- BaSi2 (high-pressure form, EuGe2 type, P-3m1, 3 atoms per cell, X-ray diffraction): unit cell volume (measured) 75.6 Å³, or 25.20 Å³ per atom
- Na2SeO3 (P21/c, Z = 4, 293 K, diffraction): unit cell volume (measured) 336.6 Å³, or 14.03 Å³ per atom
- NdTiGe (P4/nmm, Z = 2, diffraction): unit cell volume (measured) 132.4 Å³, or 22.06 Å³ per atom
- HoCrO3 (orthorhombic GdFeO3-type perovskite, Pnma, 20 atoms per cell, 300 K, Pbnm setting, powder XRD): unit cell volume (measured) 218.5 Å³, or 10.92 Å³ per atom
- CsCl (B2 (CsCl type), Pm-3m, Z = 1): unit cell volume (measured) 69.53 Å³, or 34.76 Å³ per atom
- Os (hcp, P63/mmc, 2 atoms per cell): unit cell volume (measured) 27.97 Å³, or 13.99 Å³ per atom
- C9H10N2OS (P21, Z = 2, 100 K, diffraction): unit cell volume (measured) 467.1 Å³, or 10.15 Å³ per atom
- ThGe (Fm-3m, Z = 4, diffraction): unit cell volume (measured) 219.6 Å³, or 27.45 Å³ per atom
- RhGe1.5S1.5 (alloy, rhombohedral, R-3, hexagonal axes, 96 atoms per cell, 298 K): unit cell volume (measured) 1703 Å³, or 17.74 Å³ per atom
- LaInO3 (Pnma, Z = 4, powder XRD): unit cell volume (measured) 278.6 Å³, or 13.93 Å³ per atom
- Mn(OH)2 (P-3m1, 5 atoms per cell): unit cell volume (measured) 45.14 Å³, or 9.03 Å³ per atom
- AlP (zincblende, F-43m, Z = 4, 300 K): unit cell volume (measured) 163.1 Å³, or 20.39 Å³ per atom